Task: estimate the DFT-HSE06 result for CaSr2Rb3Cl9 [P-3m1, no. 164].
Answer: calculated bandgap 6.11 eV

Q: What does PET-OMAD-S (machine-learned potential) give for Sr2MgAlIn2 [Cm] (+2.25% uniaxial strain along [010], other dimensions held)?
A: The lowest zone-center optical phonon frequency (negative if imaginary) is 69.04 cm^-1.

Task: estimate the r2SCAN on a learned potential's paths result for V migration by the vacancy mechanism in V5Ir [Cmmm] (path: the easiest that leads in all three directions).
Answer: 3D migration barrier 1.28 eV

Task: estimate the DSH result for Sc2Si4O11 [P-1, no. 2] (-0.8% uniaxial strain parallel to [100]).
Answer: calculated bandgap 8.41 eV

Q: What does DFT-r2SCAN give for Al2GaZr2 [Fdd2, no. 43]?
A: The interband part of Im ε(ω) at a photon energy of 3 eV is 16 and the interband part of Im ε(ω) at a photon energy of 5 eV is 12.

Task: estimate the HSE06+SOC result for MoTe4Br [P-1, no. 2].
Answer: intrinsic Seebeck coefficient at 600 K with DOS scattering -743 μV K⁻¹ and intrinsic Seebeck coefficient at 900 K with DOS scattering -471 μV K⁻¹

Q: What does BEEF-vdW give for alpha-O [C2/m, no. 12] (initial space group C2/m)?
A: The K_0 is 8 GPa.
Measurements on it find a bulk modulus of 3.6 GPa (at 8 K, from the isothermal compressibility).

Q: What does DFT-r2SCAN give for CrScSr2AsO3 [P4/nmm, no. 129] (remark: With all its spins parallel, the crystal lies 198 meV per spin above this order in r2SCAN, which is far more than in the model. So its spins don't follow the model, and none of these values can be relied on)?
A: The site-averaged Cr spin moment (incl. induced contributions) is 2.98 μB.